Simulation summary

V4Nb2MoWS16 in Amm2 by rVV10 => cell volume per atom 18.7 Å³ per atom
K$_{3}$NaO$_{8}$W$_{2}$ in C2/c by r2SCAN => principal component of the electric field gradient at the sodium site -0.69 ×10²¹ V/m², EFG asymmetry (Na) 0.33, unsigned quadrupole coupling constant (QCC) of Na 1.73 MHz, highest Na NQR frequency 0.880 MHz, principal component of the electric field gradient at the tungsten site -13.0 ×10²¹ V/m², EFG asymmetry (W) 0.99
PbPd$_{6}$Th in P4/mmm by r2SCAN => imaginary dielectric function ε$_{2}$ (interband only) at 3 eV 16, imaginary dielectric function ε$_{2}$ (interband only) at 5 eV 9.0
Bi3SbTe6 in R-3m by r2SCAN+rVV10 => calculated minimum direct band gap 0.503 eV
Sr2PdCu in P21/m by r2SCAN => unscreened free-electron (Drude) plasma energy 3.88 eV, minimum principal-axis bare plasma energy ħω_p,min 3.00 eV, energy of the lowest-lying plasmon 6.47 eV, localised surface plasmon Q factor (−ε$_{1}$/ε$_{2}$) for 633 nm light 0.45, opaque-surface solar absorptance α$_{sol}$ 47 %, luminous transmittance of a 10 nm thick film 43 %
AlHf$_{2}$Pd$_{2}$Sb in I-42d, selenium-for-antimony substitution by r2SCAN with HSE06 band edges => (0/1+) CTL above the VBM 0.67 eV, donor ionization energy (0/1+) 0.01 eV
Ti7Sn3O20 in Cmmm by r2SCAN => average volume of titanium atoms by Bader partitioning 6.9 Å³, average volume of tin atoms by Bader partitioning 9.7 Å³, average volume of oxygen atoms by Bader partitioning 12.5 Å³
C$_{18}$H$_{4}$Cl$_{4}$N$_{4}$S$_{4}$ in P-1 by r2SCAN+D3(BJ) => cell volume per atom 13.5 Å³ per atom [measured: volume = 13.47 Å³/atom (93 K, diffraction)]
InTaTi$_{2}$ in P4/mmm by r2SCAN => bulk resistivity × MFP, directional mean 11.07 10⁻¹⁶ Ω m², ab-plane ρ × λ 9.214 10⁻¹⁶ Ω m², ρ$_{0λ}$ along c 18.52 10⁻¹⁶ Ω m², ν$_{VRH}$ 0.303, polycrystalline P-wave velocity 4.760 km/s, transverse sound velocity v$_{t}$ of the polycrystalline aggregate 2.530 km/s
rock-salt NdSb (100)/hexagonal Hf (10-11) interface, lattice match 4 by r2SCAN+rVV10 => W$_{sep}$ 2.08 J m⁻², shortest film–substrate distance 2.88 Å, Φ(NdSb) − Φ(Hf) -0.0486 eV
CsI$_{6}$MgY in P312 by HSE06 => calculated direct gap E$_{g}$^dir 4.20 eV, calculated band gap including spin-orbit coupling 3.83 eV, calculated lowest direct energy gap with spin–orbit effects 3.83 eV
RbIn₂MoF₈ in No. 12 by r2SCAN+U => net magnetic moment μ 0.25 μB per atom
CaMg$_{5}$P$_{4}$ in P-3m1 by DD-r2SCANH => calculated minimum direct band gap 3.276 eV
B$_{5}$H$_{9}$ in I4mm by r2SCAN => E$_{form}$ -0.05 eV/atom
LiO$_{5}$PuSr in C2/c by r2SCAN => electron effective mass 5.40 m0
O$_{6}$RuSi in P-1 by r2SCAN+rVV10 => calculated direct gap E$_{g}$^dir 0.84 eV